Simulation summary

SnTi$_{2}$PbO$_{6}$ (P4mm) / HSE06 / calculated electronic band gap 1.91 eV
In$_{6}$CdRb (P4/mmm) / r2SCAN+rVV10, for the best-conducting or the mean polarisation / first plasmon energy E$_{p}$ (best-conducting or mean polarisation) 10.26 eV
ZnSiN$_{2}$ (R-3m) / PBE+D3 / calculated electronic band gap 2.31 eV
monoclinic KClO$_{3}$ / vdW-DF3-opt2 / calculated E$_{g}$^dir 5.29 eV; vs experimental value: band gap = 8.0 eV (reflection and photoemission yield spectra)
K$_{3}$Nb$_{3}$O$_{12}$B$_{2}$ (P31m) / r2SCAN, of the electrons alone, at long wavelengths / RI 2.019 / birefringence magnitude 0.023
CoRuSi$_{2}$ (P4/mmm) / PBEsol / bulk modulus B 256 GPa
NaClF$_{2}$ (R-3m) / PBE / calculated density 2.22 g/cm^3 / E$_{coh}$ 2.83 eV per atom
perovskite VMnO$_{3}$ / r2SCAN / net magnetization 0.00 μB per atom
IrCo$_{3}$Ta (Cmmm) / r2SCAN / calculated density 14.38 g/cm^3 / E$_{coh}$ 6.06 eV per atom / electronic density of states at the Fermi level N(E$_{F}$) 0.57 per eV per atom
InPdTh (P-62m) / r2SCAN / enthalpy of formation -0.81 eV per atom
ScSr$_{2}$SbO$_{6}$ (Fm-3m) / HSE06 / calculated electronic band gap 5.82 eV
MnLa$_{3}$Sb$_{2}$O$_{3}$ (P4/nmm) / r2SCAN / calculated density 6.27 g/cm^3 / decomposition energy (negative if stable) 17 meV atom⁻¹ / E$_{coh}$ 5.72 eV per atom / electronic density of states at the Fermi level N(E$_{F}$) 0.17 per eV per atom
PtK$_{2}$F$_{4}$ (P4/mmm) / derived from G₀W₀@HSE06 / one-shot GW bandgap correction ΔE$_{g}$ on top of HSE06 2.36 eV
wurtzite AlN (P63mc), +1% biaxial strain in the (0001) plane / PBEsol / Hill-averaged shear modulus G$_{H}$ 117.8 GPa / E$_{Hill}$ 292.9 GPa / c$_{11}$ 362.5 GPa / c$_{12}$ 123.2 GPa / c$_{13}$ 103.8 GPa; vs experimental value: unstrained AlN (P63mc): shear modulus = 131 GPa, Young's modulus = 320 GPa (295 K, ultrasonic pulse-echo overlap), C11 = 410 GPa, C12 = 140 GPa; unstrained AlN (wurtzite, P63mc): C13 = 101 GPa
Ba2SrTi3O9 (Cmmm) / PBE (remark: doubtful: it includes the strain energy of another functional's geometry) / enthalpy of formation -3.08 eV per atom
hexagonal close-packed Lu / PBE / DOS near E$_{F}$ (about ±0.2 eV) 1.699 states/eV per atom / average v$_{F}$ 3.047 10⁵ m/s
Li5Ni3O8 (Cm) / HSE06 / maximum local magnetic moment 1.62 Bohr magnetons / magnetisation μ$_{0M}$ 0.00 T / energy gain of the FM state over the most stable alternative spin configuration -21 meV per magnetic atom
NiCo$_{3}$Y$_{2}$ (C2/c) / r2SCAN / calculated density 7.41 g/cm^3 / decomposition energy (negative if stable) 62 meV atom⁻¹ / E$_{coh}$ 4.66 eV per atom / electronic density of states at the Fermi level N(E$_{F}$) 0.52 per eV per atom
WRb$_{2}$S$_{4}$ (Pnma) / r2SCAN, of the electrons alone, at long wavelengths / birefringence magnitude 0.057 / RI 1.981
Al$_{2}$PAs (P-4m2), (001) in-plane biaxial strain of +2.4%, no out-of-plane cell relaxation / PBE / lowest zone-centre optic mode frequency (negative when imaginary) 127.6 1/cm / ⟨ε$_{∞}$⟩ 9.069
PbGeSeTe (R3m) / HSE06@PBE / calculated electronic band gap 0.73 eV
AlNaSi (P4/nmm) / PBEsol (remark: without LO-TO splitting) / highest phonon wavenumber at q = 0 (without LO–TO splitting) 400 1/cm
CrZnF$_{4}$ (P2$_{1}$/c) / r2SCAN+U / enthalpy of formation -2.63 eV per atom
CoU2S5 (C2/c) / r2SCAN / enthalpy of formation -1.47 eV per atom
GdRbTeS (Pmmn) / a learned potential, which relaxed it where DFT didn't / average atomic volume at the MLIP-relaxed geometry 32.89 Å³ per atom / formation energy of the structure optimised solely with a machine-learnt potential -1.845 eV per atom / MLIP hull distance at the MLIP-optimized geometry 5 meV atom⁻¹
Ni$_{2}$Si (P-62m), without spin polarization / r2SCAN / calculated density 7.51 g/cm^3 / E$_{coh}$ 5.18 eV per atom / electronic density of states at the Fermi level N(E$_{F}$) 0.30 per eV per atom; vs experimental value: Ni2Si (Pnma): density = 7.4 g/cm³ (300 K)
V$_{4}$CaO$_{9}$ (P4/n) / r2SCAN+U (remark: the magnetic order is undecided) / maximum local magnetic moment 0.70 Bohr magnetons / magnetisation μ$_{0M}$ 0.00 T / energy gain of the FM state over the most stable alternative spin configuration -3 meV per magnetic atom
Os$_{2}$LaGe$_{2}$ (I4/mmm) / r2SCAN+rVV10 / net magnetization 0.00 μB per atom
beta-PbO / PBEsol, of the electrons alone, at long wavelengths / RI 2.636 / birefringence magnitude 0.223; vs experimental value: refractive index = 2.51 (massicot, at 589 nm), size of the birefringence = 0.2 (massicot, at 671 nm, greatest minus least index, Li light)
TlLi$_{2}$PS$_{4}$ (I-42m) / r2SCAN+rVV10 / calculated density 3.69 g/cm^3 / decomposition energy (negative if stable) 3 meV atom⁻¹ / E$_{coh}$ 3.57 eV per atom
YLaS$_{2}$ (R-3m) / r2SCAN / calculated density 5.22 g/cm^3 / decomposition energy (negative if stable) -2 meV atom⁻¹ / E$_{coh}$ 5.84 eV per atom / electronic density of states at the Fermi level N(E$_{F}$) 0.48 per eV per atom
CoMgH$_{2}$ (P4/mmm) / r2SCAN / net magnetization 0.00 μB per atom